HSE06 predicts that monoclinic Li₃Tc₂O₆ (space group C2/m, #12) has a calculated E_gap of 0.56 eV.
MS-B86bl gives ZrPd (space group P4/nmm) a calculated E_gap of 0.00 eV.
r2SCAN gives monoclinic RhOF (space group P2₁, #4) a calculated E_gap of 0.33 eV.
PBEsol+DMFT gives tetragonal CaCuO₂ (space group P4/mmm, #123) (uniaxial strain ε = -1% along [100]) a calculated E_gap of 0.00 eV. In experiments on unstrained CaCuO2 (P4/mmm), the band gap is 1.5 eV.
HSE06 predicts that triclinic Ag₂Pd(SO₄)₂ (space group P1̄, #2) has a calculated E_gap of 3.23 eV.
GW (G0W0@HSE06) predicts that tetragonal BaMoSe₄ (space group I4₁/a, #88) has a calculated E_gap of 1.87 eV.
r2SCAN0 predicts that orthorhombic Ba₂ZrTiO₆ (space group Cmcm, #63) (2/2 SL) has a calculated E_gap of 4.90 eV. Experimentally, Ba2ZrTiO6 (alloy, Pm-3m) has a band gap of 3.3 eV (diffuse reflectance).
HSE06 gives triclinic MgAl₂VO₆ (space group P1, #1) a calculated E_gap of 3.09 eV.
HSE06 predicts that RbKRuO4 (space group P21/m) has a calculated E_gap of 2.69 eV.
PBEsol+DMFT gives YPd6Sb (space group P4/mmm) a calculated E_gap of 0.00 eV.
HSE06 predicts that cubic YAuAgMg (space group F4̄3m, #216) has a calculated E_gap of 0.00 eV.
HSE06 predicts that CeAg2SnBr8 (space group P2/m) has a calculated E_gap of 0.00 eV.